Calculated properties

As measured, CaF2 (Fm-3m) has a band gap of 11.8 eV (indirect). DFT-PBEsol gives cubic calcium fluoride a computed band gap of 7.24 eV.
DFT-r2SCAN gives zinc aluminum phosphide (ZnAl₂P₄) [P2₁/c, No. 14] a formation energy of -0.52 eV per atom.
DFT-r2SCAN predicts that EuB₂O₃F₂ [P31m, No. 157] has a density of 5.46 g/cm³, an energy above competing phases of 34 meV/atom and a cohesive energy of 6.24 eV/atom.
DFT-r2SCAN gives Ba₂IBrF₂ [P4mm, No. 99] a volume of 27.8 Å³ per atom.
In the lab, Al0.5Ga0.5Sb (alloy, F-43m) shows a Knoop hardness of 335 kgf/mm², or 3.29 GPa (polycrystal). DFT-PBEsol gives gallium aluminum antimonide (GaAlSb₂) [I4̄2d, No. 122] an elastic constant C13 of 38.84 GPa, an elastic constant C33 of 80.78 GPa, an elastic constant C44 of 38.09 GPa, a Poisson's ratio (Hill average) of 0.262, a Vickers hardness (empirical estimate) of 4.522 GPa and a longitudinal speed of sound in a polycrystal of 4.362 km/s.
G0W0 from r2SCAN, before the exciton gives β-lithium gallate a computed band gap by G0W0, before the exciton of 6.20 eV.
In experiments on LuTaO4 (phase not stated), the density is 9.75 g/cm³. DFT-r2SCAN predicts that M'-lutetium tantalate [P2/c, No. 13] (spin-unpolarized) has a density of 9.73 g/cm³ and a cohesive energy of 7.43 eV/atom.
DFT-r2SCAN predicts that cubic antiperovskite Ca₃GeO(211) surface [Pm3̄m, No. 221] has a surface energy of 1.02 J/m².
DFT-HSE06 gives GaVO₄ (gallium vanadate) [Cmcm, No. 63] a computed least direct gap of 4.84 eV.
When unstrained AlN (2H, P63mc) is measured, the static permittivity is 8.5. r2SCAN+D3(BJ) predicts that wurtzite AlN [P63mc] (-2.4% biaxial strain in the (10-10) plane, other dimensions held) has a static dielectric constant of 7.7.
DFT-r2SCAN predicts that SrLu₂O₄ (strontium lutetium oxide) [Fd3̄m, No. 227] has a formation energy of -3.59 eV per atom.
DFT (LDA) gives a sheet of CuSnO2 [P4mm] (1 layer) a cleavage energy of 0.40 J/m².
Experimentally, TbPO4 (I41/amd) has a formation enthalpy of -3.401 eV/atom (powder, 298.15 K, oxide-melt solution calorimetry). DFT-r2SCAN predicts that TbPO₄ (terbium phosphate) [Cmcm, No. 63] has a formation energy of -3.29 eV per atom.
DFT-r2SCAN predicts that CsK2MnH6 [I4/mmm] has a magnetic moment of 0.00 μB per atom.
PBEsol+DMFT at 600 K predicts that calcium molybdenum oxide (CaMoO₃) [R3̄c, No. 167] (double counting: following, kelvin: 600) has a magnetic ions' share of the states at the poorer edge of the gap by DMFT, taken as 0 if there is no gap or a wide band sets it of 0.0 %.
r2SCAN+U predicts that cobalt chromium oxide (CoCr₅O₉) [P1̄, No. 2] has a bulk modulus of 230 GPa.